cubic Co1 Cu4 In1 (space group F$\bar{4}$3m)
functional: PBEsol+DMFT
remark: not the ground state
electronic heat capacity coefficient γ: 32.088 mJ/(mol K²)

tetragonal manganese gallium nitride (Mn3GaN) (space group P4/mmm)
functional: PBEsol+DMFT
remark: not the ground state
electronic heat capacity coefficient γ: 64.95 mJ/(mol K²)

monoclinic Mo1 S4 V1 (space group P2/m)
functional: PBEsol+DMFT
electronic heat capacity coefficient γ: 13.140 mJ/(mol K²)

Ni3 Rh2, (001)-oriented film, film thickness ~13 Å, {110}-oriented with respect to the parent cubic axes, Cu in place of the outermost Ni
functional: PBEsol+DMFT
electronic heat capacity coefficient γ: 32.405 mJ/(mol K²)

CoIn5 (space group I4/mcm)
functional: PBEsol+DMFT
electronic heat capacity coefficient γ: 8.478 mJ/(mol K²)

rhombohedral Ge1 Se3 Ti1 (space group R$\bar{3}$)
functional: PBEsol+DMFT
electronic heat capacity coefficient γ: 11.250 mJ/(mol K²)

1T-vanadium diselenide (VSe2) (space group P$\bar{3}$m1), shear strain of +1.5% between the [1$\bar{1}$00] and [11$\bar{2}$0] directions
functional: PBEsol+DMFT
electronic heat capacity coefficient γ: 12.021 mJ/(mol K²)

B2 cobalt monosilicide (CoSi), -2.25% (001) biaxial strain, out-of-plane dimension fixed
functional: PBEsol+DMFT
electronic heat capacity coefficient γ: 6.226 mJ/(mol K²)
measured: unstrained CoSi (B20, P213): Sommerfeld coefficient 1.1 mJ/(mol K²)

IrCoAl2 (space group P4/mmm)
functional: PBEsol+DMFT
electronic heat capacity coefficient γ: 5.488 mJ/(mol K²)

monoclinic F5 Pd2 (space group C2/c)
functional: PBEsol+DMFT
electronic heat capacity coefficient γ: 34.937 mJ/(mol K²)

tetragonal Pt1 Ru1 (space group P4/mmm), shear strain of +5.4% between the [100] and [001] directions
functional: PBEsol+DMFT
electronic heat capacity coefficient γ: 7.820 mJ/(mol K²)

hexagonal Ni2 Zn3 Zr1 (space group P6/mmm)
functional: PBEsol+DMFT
electronic heat capacity coefficient γ: 13.524 mJ/(mol K²)

B20 nickel monosilicide (NiSi) (space group P2$_{1}$3)
functional: PBEsol+DMFT
electronic heat capacity coefficient γ: 1.442 mJ/(mol K²)
measured: NiSi (Pnma): Sommerfeld coefficient 1.73 mJ/(mol K²)

tetragonal Co5 Cr1 (space group P4/mmm)
functional: PBEsol+DMFT
electronic heat capacity coefficient γ: 50.940 mJ/(mol K²)

orthorhombic Nb1 Pt1 Si1(010) surface (space group Pnma), t$_{film}$ = 7.6 Å
functional: PBEsol+DMFT
electronic heat capacity coefficient γ: 7.740 mJ/(mol K²)

cubic V1 W1 (space group Pm$\bar{3}$m)
functional: PBEsol+DMFT
electronic heat capacity coefficient γ: 4.642 mJ/(mol K²)

monoclinic Co4 Cu1 Ni8(100) surface (space group C2/m), t$_{film}$ = 3.9 Å
functional: PBEsol+DMFT
electronic heat capacity coefficient γ: 615.3 mJ/(mol K²)

cubic Ni1 Se8 Zn5 (space group F$\bar{4}$3m)
functional: PBEsol+DMFT
electronic heat capacity coefficient γ: 32.12 mJ/(mol K²)

rhombohedral Cl6 Pb1 Rh1 (space group R$\bar{3}$m)
functional: PBEsol+DMFT
electronic heat capacity coefficient γ: 11.384 mJ/(mol K²)

orthorhombic Ni2 Pt4 Ta1 V1 (space group C222)
functional: PBEsol+DMFT
electronic heat capacity coefficient γ: 17.440 mJ/(mol K²)

tetragonal Ga1 Nb4 Si1 (space group I422)
functional: PBEsol+DMFT
electronic heat capacity coefficient γ: 9.834 mJ/(mol K²)

orthorhombic Ag3 Au1 Ti3 (space group Cmmm), under biaxial strain of -2.4% in the (010) plane
functional: PBEsol+DMFT
electronic heat capacity coefficient γ: 19.026 mJ/(mol K²)

Ni2ZrGe2 (space group I4/mmm)
functional: PBEsol+DMFT
electronic heat capacity coefficient γ: 6.820 mJ/(mol K²)

TiCrN (space group P4/nmm)
functional: PBEsol+DMFT
electronic heat capacity coefficient γ: 5.259 mJ/(mol K²)

tetragonal Fe3 Ga2 Ti1 (space group P4/mmm)
functional: PBEsol+DMFT
electronic heat capacity coefficient γ: 38.052 mJ/(mol K²)

tetragonal Co4 Cr1 (space group I4/m)
functional: PBEsol+DMFT
electronic heat capacity coefficient γ: 41.385 mJ/(mol K²)

triclinic Ni5 Rh6 (space group P$\bar{1}$)
functional: PBEsol+DMFT
electronic heat capacity coefficient γ: 67.50 mJ/(mol K²)

cubic In1 Mg1 Ni1 Pt1 (space group F$\bar{4}$3m), under 4 GPa pressure
functional: PBEsol+DMFT
electronic heat capacity coefficient γ: 5.576 mJ/(mol K²)

trigonal S4 Se2 Ti1 V2 (space group P3m1), constrained to the V$_{2}$CrS$_{4}$Se$_{2}$ lattice
functional: PBEsol+DMFT
electronic heat capacity coefficient γ: 27.477 mJ/(mol K²)

VSnS3Se (space group Ima2)
functional: PBEsol+DMFT
electronic heat capacity coefficient γ: 23.940 mJ/(mol K²)

cubic Co1 Ru1 Sc1 Zr1(110) surface (space group F$\bar{4}$3m), t$_{film}$ = 4.5 Å
functional: PBEsol+DMFT
electronic heat capacity coefficient γ: 6.864 mJ/(mol K²)

monoclinic Ni1 Pt1 Te10 (space group C2/m)
functional: PBEsol+DMFT
electronic heat capacity coefficient γ: 14.20 mJ/(mol K²)